First-principles data

Crystal; Symmetry; Case; Method; Remark; Result; experiment
NaCaSbO4; P4122; -; DFT-r2SCAN; no self-trapped carrier was found; energy gain on self-trapping of an excess electron 0.00 eV; -
Cmcm ZrSi2(021) on R-3m SrSn2As2(0001); -; -; r2SCAN+rVV10; -; "work of separation (WoS) 0.893 J/m²; shortest interatomic distance across the interface 2.67 angstrom; contact potential difference Φ(film) − Φ(substrate) 1.13 eV"; -
SnCaSr; #216; -; DFT-r2SCAN; -; volume per atom 39.3 Å³ per atom; SnCaSr (Pnma): volume = 35.12 Å³/atom (diffraction)
nickel arsenate; #64; -; r2SCAN+U; -; "maximum phonon wavenumber 898 cm⁻¹; maximum longitudinal phonon frequency at the Gamma point 895 cm⁻¹; centroid of the phonon DOS 401 cm⁻¹; equivalent Debye temperature for the first phonon frequency moment 769 K; largest gap in the phonon spectrum 112 cm⁻¹; zero-point vibrational energy 74.5 meV/atom"; -
AgLaCaTe3; #11; Zr_La defect, optimal growth conditions for forming the defect; r2SCAN+rVV10 with HSE06 band edges; -; formation energy with the Fermi level at midgap 1.15 eV; -
AuK2Br7; #139; -; r2SCAN+rVV10; -; volume per atom 34.6 Å³ per atom; -
AlLaBa2Se5; #36; -; r2SCAN+rVV10; -; "elastic tensor component C11 84.7 GPa; elastic tensor component C12 25.9 GPa; elastic tensor component C13 30.3 GPa; elastic tensor component C22 50.7 GPa; elastic tensor component C23 29.5 GPa; elastic tensor component C33 52.7 GPa"; -
AuGa4S7; Pmn21; -; r2SCAN+rVV10; -; formation enthalpy -0.56 eV atom⁻¹; -
NiMn3Fe2; #12; at the lattice parameters of Fe2Pd3Ni; SOGGA11; -; magnetic moment per atom 2.64 Bohr magnetons per atom; -
Mg2SrCs2S4; #12; -0.8% biaxial strain parallel to (001); DFT-r2SCAN; -; volume per atom 29.5 Å³ per atom; -
BiLaOSe2; #129; -; vdW-DF3-opt2; -; formation enthalpy -1.81 eV atom⁻¹; -
Sn4Rh3MnLa2; #115; -; DFT-r2SCAN; -; formation enthalpy -0.72 eV atom⁻¹; -